First-principles data

According to r²SCAN+rVV10, rhombohedral GaLa2Te in #166 has an incompressibility of 54 GPa.

According to r²SCAN+rVV10, Nb(110)/Ta-terminated Ta2N(0001) has a work of separation of 5.52 J m-2, a work of adhesion (lesser of the work of separation and twice the metal surface energy) of 4.96 J m-2, a wetting angle of 0 degrees and an equilibrium interfacial distance d_0 of 2.35 angstrom.

At the DFT (r2SCAN) level, GaSb in Fm-3m (remark: without LO-TO splitting) shows a top zone-centre optical mode of 113 cm^-1. Experiment gives GaSb (zinc blende, F-43m) a highest zone-centre phonon of 225.6 cm⁻¹ (Raman scattering).

According to DFT (r2SCAN), Sc2MnPd5 in Pbam has a J_s of 0.42 T and a DOS spin polarization at E_F of -76 %.

According to r²SCAN+rVV10, rhombohedral HfP2S6 in #146 (T/K = 300) has a lattice thermal conductivity κ_L of an individual 100 nm crystallite along the a axis of 4.0 W m-1 K-1, a b-axis lattice thermal conductivity of a single 100 nm grain of 4.0 W m-1 K-1 and a c-axis lattice thermal conductivity of a single 100 nm grain of 0.78 W m-1 K-1.

At the DFT (r2SCAN) level, Ni15PtGe4 in P4/mmm shows a magnetic moment per atom of 0.21 μ_B/atom.

According to DD-r²SCANH with spin-orbit coupling, hexagonal MgK6Te4 in #186 has a theoretical band gap of 3.50 eV.

According to r²SCAN with HSE06 band edges, the point defect O(i) in monoclinic WBa2O3F4 in #9 has a (2+/+) charge transition level above the VBM of 1.12 eV, a (2+/+) charge transition level below the CBM of 4.17 eV, a (+/0) charge transition level above the VBM of 1.55 eV, a (+/0) charge transition level below the CBM of 3.75 eV, a (0/2−) charge transition level above the VBM of 3.59 eV and a (0/2−) charge transition level below the CBM of 1.70 eV.

At the r²SCAN with HSE06 band edges level, the point defect Al(Ge) in tetragonal ordered Ge0.25Si0.75 in #115 (optimal growth conditions for forming the defect) shows a ΔE_f(q = 0) with the Fermi energy at the VBM of 1.16 eV and a ΔE_f(q = -1) with the Fermi energy at the VBM of 1.18 eV.

At the r²SCAN+rVV10 level, triclinic C10H15N5O6PbS2 in #2 shows a per-atom electron population of the occupied O(2p) states of 4.8, an oxygen 2p band centre (filled states only, valence band top at zero) of -4.47 eV, a per-atom electron population of the occupied N(2p) states of 3.8, a nitrogen 2p band centre (filled states only, valence band top at zero) of -5.78 eV, a per-atom electron population of the occupied H(1s) states of 0.5 and a hydrogen 1s band centre (filled states only, valence band top at zero) of -7.51 eV.

According to DFT (r2SCAN), monoclinic Al2Pt4Pd3 in #12 has an ε_1 at 633 nm of -8.8 and an imaginary part of the relative permittivity at 633 nm of 28.

At the OFR2 level, Ti in Fddd shows an average DOS within approximately ±0.2 eV of the Fermi level of 2.024 states/eV per atom and an average Fermi velocity of 2.287 10⁵ m/s.

According to r²SCAN with HSE06 band edges, the point defect Hf(Ta) in cubic TaBaF7 in #205 has a full width at half maximum of the emission band at 300 K for electron capture at charge 0 of 0.94 eV.

According to DFT (r2SCAN), Sr2CaZn6 in P6/mmm has an ε_1 at 633 nm of -13 and an imaginary part of the relative permittivity at 633 nm of 6.2.

According to DFT (r2SCAN), monoclinic Ni2La4N in #12 has an EFG V_zz (Ni) of -5.95 ×10²¹ V/m², an electric field gradient asymmetry η at the nickel nucleus of 0.98, a magnitude of the Ni quadrupole coupling constant of 23.3 MHz, a highest NQR transition frequency for Ni of 13.4 MHz, an EFG V_zz (N) of -0.36 ×10²¹ V/m² and an electric field gradient asymmetry η at the nitrogen nucleus of 0.71.

At the r²SCAN shifted to the HSE06 gap level, cubic GaIn2NaF6 in #225 shows a direct absorption onset at α = 10 μm⁻¹ of 4.34 eV, a 589 nm absorption coefficient due to k-conserving transitions of 0.00 per μm and a photovoltaic efficiency limit of a 0.5 μm film from direct optical transitions of 0.0 %.